r2SCAN+rVV10 gives the neutral point defect $\mathrm{V_{Cd}}$ in Ag$_{2}$CdSnSe$_{2}$S$_{2}$ in Fmm2 (Cd-rich conditions) an E$_{f}$ (unrelaxed) of 3.07 eV and a total moment difference (final − initial) of 0.0 Bohr magnetons.
DFT (r2SCAN) gives $\mathrm{V_{C}}$-$\mathrm{V_{C}}$ in 4H-SiC a (4+/3+) charge transition level above the VBM of -0.08 eV, a (3+/2+) charge transition level above the VBM of 0.11 eV, a (2+/1+) charge transition level above the VBM of 0.84 eV, a (1+/0) charge transition level above the VBM of 1.29 eV, a (0/1-) charge transition level above the VBM of 1.93 eV and a (1-/2-) charge transition level above the VBM of 2.41 eV.
hybrid DFT (HSE06) gives rock-salt AlN (at 20 GPa) a calculated electronic band gap of 6.6 eV. When AlN (2H, P63mc) at ambient pressure is measured, the band gap is 6.05 eV (direct).
DFT (LDA) predicts that Co2Ni2GeSi3 in Pm has an electronic DOS in a window of about ±0.4 eV centered on the Fermi energy of 0.363 states/eV per atom.
HISS gives La$_{5}$In in P4/mmm an electronic DOS in a window of about ±0.2 eV centered on the Fermi energy of 1.235 states/eV per atom.
r2SCAN+U+rVV10 predicts that MnI2·2H2O in C2/m has a magnitude of the spin contribution to the manganese magnetic moment in the presence of SOC of 4.17 Bohr magnetons.
DFT (r2SCAN) predicts that orthorhombic SrRuO$_{3}$ has a shear modulus μ of 77 GPa. In the lab, SrRuO3 (Pnma) shows a shear modulus of 60.1 GPa (sound velocities).
DFT (r2SCAN) predicts that TiNbMoSi in P4mm (keeping the TiNbMoGa lattice) has an in-plane ρ$_{0}$ × λ (⊥ c) of 11.29 10⁻¹⁶ Ω m² and a c-axis resistivity scaling figure of merit (ρ$_{0λ}$) of 14.04 10⁻¹⁶ Ω m².
DFT (r2SCAN) gives Fe$_{2}$Si$_{3}$ in P$\bar{3}$m1 a Fe 3d orbital occupancy per atom of 7.3, a mean energy of the filled iron 3d states measured from the Fermi level of -2.01 eV, a Si 3p orbital occupancy per atom of 2.8 and a mean energy of the filled silicon 3p states measured from the Fermi level of -5.03 eV.
r2SCAN+U predicts that KGaUCl6 in P-31c has a magnitude of C$_{Q}$(Ga) of 3.13 MHz, a highest-frequency Ga NQR line of 1.56 MHz, a Cl-site V$_{zz}$ of -3.69 ×10²¹ V/m², an asymmetry parameter η of the Cl EFG tensor of 0.86, a magnitude of C$_{Q}$(Cl) of 7.30 MHz and a highest-frequency Cl NQR line of 4.07 MHz.
DFT-PBEsol gives ErWO$_{4}$ in Cmmm (remark: doubtful) a magnetic moment of 0.3 Bohr magnetons per atom.
DFT (r2SCAN) predicts that Yb$_{2}$Ru$_{2}$O$_{7}$ pyrochlore has an Im ε$_{inter}$ at ħω = 0.5 eV of 3.3, an Im ε$_{inter}$ at ħω = 0.75 eV of 6.9, an Im ε$_{inter}$ at ħω = 1 eV of 2.6, an Im ε$_{inter}$ at ħω = 1.25 eV of 3.8, an Im ε$_{inter}$ at ħω = 1.5 eV of 3.0 and an Im ε$_{inter}$ at ħω = 2 eV of 4.8.
r2SCAN+rVV10 predicts that CsTbTeI$_{2}$ in Pnma (remark: 4f moments left out) has a magnetic moment of 0.0 Bohr magnetons per atom.
r2SCAN+rVV10 predicts that P-3m1 Ta2C(01-11) on Pnma PtGe(001) has an ideal work of separation (W$_{sep}$) of 2.93 J m-2, a shortest nearest-neighbor distance across the interface of 2.32 angstrom and a contact potential of -0.24 eV.
DFT (r2SCAN) gives GaO in P4$_{1}$2$_{1}$2 a dominant Raman mode frequency of 110 1/cm, a % of total integrated Raman intensity in the dominant peak of 24, a Raman efficiency of the strongest peak of 71 ×10⁻⁹ per cm per sr, a total Raman scattering efficiency S of 300 ×10⁻⁹ per cm per sr and an average electronic dielectric constant of 3.76.
DFT (r2SCAN) gives Sc$_{2}$RhGa$_{3}$ in Fmmm a real dielectric function ε$_{1}$(633 nm) of -0.24 and an imaginary part of the dielectric function at 633 nm of 21.
hybrid DFT (HSE06) gives K$_{3}$TmSc$_{2}$O$_{6}$ in C2/m (remark: 4f levels left out) a calculated E$_{g}$^dir of 5.62 eV.
r2SCAN+U+rVV10 gives the (221) surface of La3VO6 in Cmc21 a surface energy per unit area of 1.0 J m-2.
r2SCAN with HSE06 band edges predicts that the point defect $\mathrm{V_{H}}$ in RbHSO$_{4}$ in Pc (site at 0.0 0.43 0.3, multiplicity 2, Wyckoff letter a) (remark: further charges may be stable) has a (0/1-) charge transition level above the VBM of 3.05 eV and a (0/1-) charge transition level below the CBM of 4.32 eV.
r2SCAN+rVV10 gives a (110) slab of InTeS in P2$_{1}$/c a surface energy per unit area of 0.3 J m-2.
r2SCAN+rVV10 gives YBr$_{3}$ in R$\bar{3}$ an Y-projected ⟨ω$_{ph}$⟩ of 149 1/cm and a Br-projected ⟨ω$_{ph}$⟩ of 103 1/cm.
DFT (r2SCAN) predicts that MgPb$_{3}$Sn$_{2}$Se$_{6}$ in P3m1 has a lowest optical phonon frequency at Γ (imaginary shown as negative) of 20.35 1/cm.
r2SCAN with HSE06 band edges predicts that the point defect $\mathrm{O_{i}}$ in Cd$_{2}$ZnO$_{3}$ in Imm2 has an unpaired-electron count n$_{unp}$ at a net charge of +1 of 1 and an unpaired-electron count n$_{unp}$ at a net charge of 0 of 0.00.
r2SCAN+rVV10 predicts that the Ca(111) [Fm$\bar{3}$m]/La(0001) [P6$_{3}$/mmc] interface has an ideal work of separation (W$_{sep}$) of 1.28 J m-2, a shortest nearest-neighbor distance across the interface of 3.55 angstrom and a contact potential of -0.185 eV.
r2SCAN+rVV10 gives Na$_{10}$Se$_{4}$S in I4/m a Se 4p orbital occupancy per atom of 5.4, a band center ε_4p − E$_{VBM}$ of occupied Se states of -0.62 eV, a S 3p orbital occupancy per atom of 5.4 and a band center ε_3p − E$_{VBM}$ of occupied S states of -0.78 eV.
r2SCAN+rVV10 gives the Ni$_{3}$P(110) [I$\bar{4}$]/LaOCl(001) [P4/nmm] interface a shortest nearest-neighbor distance across the interface of 2.34 angstrom and an interface dipole barrier of 0.77 eV.
DFT (r2SCAN) predicts that NaCu$_{3}$MnS$_{4}$ in P$\bar{4}$3m has an Im ε$_{inter}$ at ħω = 0.5 eV of 22, an Im ε$_{inter}$ at ħω = 0.75 eV of 5.6, an Im ε$_{inter}$ at ħω = 1 eV of 5.2, an Im ε$_{inter}$ at ħω = 1.25 eV of 2.7, an Im ε$_{inter}$ at ħω = 1.5 eV of 0.97 and an Im ε$_{inter}$ at ħω = 2 eV of 2.1.
r2SCAN+rVV10 predicts that Rb$_{2}$La$_{2}$PaS$_{6}$ in C2/m has a Rb-site V$_{zz}$ of -4.20 ×10²¹ V/m², an asymmetry parameter η of the Rb EFG tensor of 0.14, a magnitude of C$_{Q}$(Rb) of 13.6 MHz, a highest-frequency Rb NQR line of 6.80 MHz, a La-site V$_{zz}$ of 8.10 ×10²¹ V/m² and an asymmetry parameter η of the La EFG tensor of 0.03.
DFT (r2SCAN) gives HgZn2Te3 in Cc a r2SCAN-calculated ε$_{inf}$ of 9.30.
DFT (r2SCAN) predicts that the YC$_{2}$/diamond(111) contact has a γ$_{int}$ of 3.07 J m-2.
r2SCAN+U predicts that Co2PaO6 in P-31m has a magnitude of C$_{Q}$(O) of 4.98 MHz and a highest-frequency O NQR line of 1.49 MHz.
r2SCAN+D4 predicts that SbBrF$_{2}$ in Pca2$_{1}$ has a magnetic moment of 0.0 Bohr magnetons per atom.